Simulation summary

At the r2SCAN+rVV10 level, Ca$_2$SbN$_3$ [C2/m] shows a theoretical smallest valence-to-conduction band separation at the same k-point of 1.68 eV.
At the HSE level, germanium(IV) selenide [I$\bar{4}$2d] shows a theoretical smallest valence-to-conduction band separation at the same k-point of 2.77 eV and a theoretical band gap with SOC of 2.48 eV. Measurements on GeSe2 (P21/c) find a band gap of 2.5 eV (crystalline). Measurements on GeSe2 (amorphous) find an optical gap of 2.25 eV.
According to HSE, silicon(IV) oxide [Pnnm] has a theoretical smallest valence-to-conduction band separation at the same k-point of 7.49 eV and a theoretical band gap with SOC of 7.45 eV. Experiment gives SiO2 (P3221) an optical gap of 9.65 eV (low-loss EELS onset). Experiment gives SiO2 (P42/mnm) an optical gap of 8.75 eV (single crystal, 290 K, optical absorption threshold).
According to r2SCAN+U+rVV10, Br4 Cs1 Mn1 Tl1 [P2_1/m] has a theoretical smallest valence-to-conduction band separation at the same k-point of 3.93 eV and a theoretical band gap with SOC of 3.34 eV.
At the HSE level, the cadmium manganese tin sulfide CdMnSnS$_4$ [Imma] shows a theoretical smallest valence-to-conduction band separation at the same k-point of 0.58 eV.
According to HSE, lithium hypomanganate [Pmn2$_1$] has a theoretical smallest valence-to-conduction band separation at the same k-point of 3.53 eV.
At the r2SCAN+rVV10 level, spinel Y$_2$MgTe$_4$ shows a theoretical smallest valence-to-conduction band separation at the same k-point of 1.01 eV and a theoretical band gap with SOC of 0.73 eV.
According to HSE, ErAgO2 [R-3m] (remark: 4f levels left out) has a theoretical smallest valence-to-conduction band separation at the same k-point of 4.36 eV.
According to HSE, ε-zinc dihydroxide has a theoretical smallest valence-to-conduction band separation at the same k-point of 4.91 eV and a theoretical band gap with SOC of 4.91 eV.
At the HSE level, BaCuF5 [C2/m] shows a theoretical smallest valence-to-conduction band separation at the same k-point of 3.32 eV.
According to HSE, cubic dirubidium telluride has a theoretical smallest valence-to-conduction band separation at the same k-point of 2.85 eV.
According to r2SCAN+U, the lutetium nickel oxide Lu$_3$Ni$_5$O$_{12}$ [Ia$\bar{3}$d] has a theoretical smallest valence-to-conduction band separation at the same k-point of 0.62 eV.